DFT results

Cu₂In₃ [P3̄m1] | r²SCAN | ΔE_hull 85 meV atom⁻¹ | E_coh per atom 2.98 eV/atom | DOS(EF) 0.35 per eV per atom | band-structure Sommerfeld coefficient γ_band 4.15 mJ/(mol K²) | crystal density 8.13 g/cc
SmCoC₂ [Cc] | r²SCAN | ΔE_hull 0.0 meV atom⁻¹ | DOS(EF) 0.16 per eV per atom | band-structure Sommerfeld coefficient γ_band 1.52 mJ/(mol K²) | crystal density 7.75 g/cc | net magnetisation without the 4f contribution 0.00 μB per formula unit
WMo5 [Cmmm] | r²SCAN | ΔE_hull 1 meV atom⁻¹ | E_coh per atom 6.02 eV/atom | DOS(EF) 0.50 per eV per atom | band-structure Sommerfeld coefficient γ_band 7.14 mJ/(mol K²) | crystal density 11.71 g/cc | formation energy per atom including spin-orbit coupling 0.003 eV/atom
BaRu₂Ga₉ [P6/mmm] | r²SCAN | ΔE_hull 65 meV atom⁻¹ | E_coh per atom 3.74 eV/atom | DOS(EF) 0.34 per eV per atom | band-structure Sommerfeld coefficient γ_band 9.6 mJ/(mol K²) | crystal density 7.06 g/cc
La4Ni2N [C2/m] | r²SCAN | ΔE_hull 50 meV atom⁻¹ | E_coh per atom 4.82 eV/atom | DOS(EF) 0.83 per eV per atom | band-structure Sommerfeld coefficient γ_band 13.72 mJ/(mol K²) | crystal density 6.94 g/cc
ZrNi₂Rh [P4/mmm] | r²SCAN | ΔE_hull 0.0 meV atom⁻¹ | E_coh per atom 5.66 eV/atom | DOS(EF) 0.64 per eV per atom | band-structure Sommerfeld coefficient γ_band 6.00 mJ/(mol K²) | crystal density 9.45 g/cc
Yb₂AlSi₂ [P4/mbm] | r²SCAN | ΔE_hull 0.0 meV atom⁻¹ | E_coh per atom 4.05 eV/atom | DOS(EF) 0.92 per eV per atom | band-structure Sommerfeld coefficient γ_band 10.90 mJ/(mol K²) | crystal density 7.15 g/cc | formation energy per atom including spin-orbit coupling -0.677 eV/atom; vs experiment: Sommerfeld coefficient 220 mJ/(mol K²) (below 8 K, from the heat capacity, on a single crystal, or 182 by another analysis of the same data)
ScIrGe [P4/nmm] | r²SCAN | ΔE_hull 128 meV atom⁻¹ | E_coh per atom 5.92 eV/atom | DOS(EF) 0.30 per eV per atom | band-structure Sommerfeld coefficient γ_band 2.13 mJ/(mol K²) | crystal density 9.75 g/cc | formation energy per atom including spin-orbit coupling -0.896 eV/atom
SnSbF₆ [Fm3̄m] | r²SCAN | ΔE_hull 205 meV atom⁻¹ | E_coh per atom 3.72 eV/atom | DOS(EF) 0.23 per eV per atom | band-structure Sommerfeld coefficient γ_band 4.32 mJ/(mol K²) | crystal density 3.62 g/cc | formation energy per atom including spin-orbit coupling -2.327 eV/atom
Y₅Rh₂Sb [I4/mcm] | r²SCAN | ΔE_hull 29 meV atom⁻¹ | E_coh per atom 5.09 eV/atom | DOS(EF) 0.87 per eV per atom | band-structure Sommerfeld coefficient γ_band 16.40 mJ/(mol K²) | crystal density 6.36 g/cc | formation energy per atom including spin-orbit coupling -0.837 eV/atom
Pd₂AgAs [P4/mmm] | r²SCAN | ΔE_hull 112 meV atom⁻¹ | E_coh per atom 3.65 eV/atom | DOS(EF) 0.34 per eV per atom | band-structure Sommerfeld coefficient γ_band 3.20 mJ/(mol K²) | crystal density 10.27 g/cc
PaPdCu₄ [F4̄3m] | r²SCAN | ΔE_hull 0.0 meV atom⁻¹ | E_coh per atom 4.61 eV/atom | DOS(EF) 0.63 per eV per atom | band-structure Sommerfeld coefficient γ_band 8.94 mJ/(mol K²) | crystal density 11.36 g/cc | formation energy per atom including spin-orbit coupling -0.293 eV/atom
Ag₃CuRh₂O₆ [C2/m] | r²SCAN+U | ΔE_hull 0.0 meV atom⁻¹ | DOS(EF) 0.20 per eV per atom | band-structure Sommerfeld coefficient γ_band 5.5 mJ/(mol K²) | crystal density 7.67 g/cc
Mn2ZrNbO8 [Cmmm] | r²SCAN+U | ΔE_hull 86 meV atom⁻¹ | DOS(EF) 0.15 per eV per atom | band-structure Sommerfeld coefficient γ_band 4.3 mJ/(mol K²) | crystal density 5.26 g/cc
TiTa₆Mo₅ [Cmmm] | r²SCAN | ΔE_hull 19 meV atom⁻¹ | E_coh per atom 6.87 eV/atom | DOS(EF) 0.91 per eV per atom | band-structure Sommerfeld coefficient γ_band 25.8 mJ/(mol K²) | crystal density 13.32 g/cc | formation energy per atom including spin-orbit coupling -0.162 eV/atom
Cu₂Au [I4/mmm] | r²SCAN | ΔE_hull 25 meV atom⁻¹ | E_coh per atom 3.76 eV/atom | DOS(EF) 0.28 per eV per atom | band-structure Sommerfeld coefficient γ_band 2.01 mJ/(mol K²) | crystal density 13.26 g/cc | formation energy per atom including spin-orbit coupling -0.029 eV/atom
VMo₈ [I4/mmm] | r²SCAN | ΔE_hull 5 meV atom⁻¹ | E_coh per atom 5.57 eV/atom | DOS(EF) 0.46 per eV per atom | band-structure Sommerfeld coefficient γ_band 9.63 mJ/(mol K²) | crystal density 9.82 g/cc
Ru₂Si [Pnma] | r²SCAN | ΔE_hull 39 meV atom⁻¹ | E_coh per atom 6.15 eV/atom | DOS(EF) 0.73 per eV per atom | band-structure Sommerfeld coefficient γ_band 5.13 mJ/(mol K²) | crystal density 9.81 g/cc; vs experiment: density 9.75 g/cm³ (orthorhombic)
Zr₄MoPd₃ [P4/mmm] | r²SCAN | ΔE_hull 64 meV atom⁻¹ | E_coh per atom 5.57 eV/atom | DOS(EF) 0.95 per eV per atom | band-structure Sommerfeld coefficient γ_band 17.92 mJ/(mol K²) | crystal density 8.72 g/cc
Co₃CuN [Pm3̄m] | r²SCAN | ΔE_hull 51 meV atom⁻¹ | E_coh per atom 4.52 eV/atom | DOS(EF) 0.34 per eV per atom | band-structure Sommerfeld coefficient γ_band 4.05 mJ/(mol K²) | crystal density 8.19 g/cc
TaCuZn₂ [P4/mmm] | r²SCAN | ΔE_hull 51 meV atom⁻¹ | E_coh per atom 3.78 eV/atom | DOS(EF) 0.34 per eV per atom | band-structure Sommerfeld coefficient γ_band 3.24 mJ/(mol K²) | crystal density 11.05 g/cc | formation energy per atom including spin-orbit coupling -0.079 eV/atom
TaNb₆Zn [Pm3̄] | r²SCAN | ΔE_hull 39 meV atom⁻¹ | E_coh per atom 6.01 eV/atom | DOS(EF) 1.11 per eV per atom | band-structure Sommerfeld coefficient γ_band 20.96 mJ/(mol K²) | crystal density 9.41 g/cc | formation energy per atom including spin-orbit coupling -0.012 eV/atom
B2 YZn [Pm-3m] | r²SCAN | ΔE_hull 0.0 meV atom⁻¹ | E_coh per atom 3.18 eV/atom | DOS(EF) 0.95 per eV per atom | band-structure Sommerfeld coefficient γ_band 4.48 mJ/(mol K²) | crystal density 5.65 g/cc
Ca₂CoZnN [P4/mmm] | r²SCAN | ΔE_hull 111 meV atom⁻¹ | E_coh per atom 3.50 eV/atom | DOS(EF) 0.51 per eV per atom | band-structure Sommerfeld coefficient γ_band 6.05 mJ/(mol K²) | crystal density 4.05 g/cc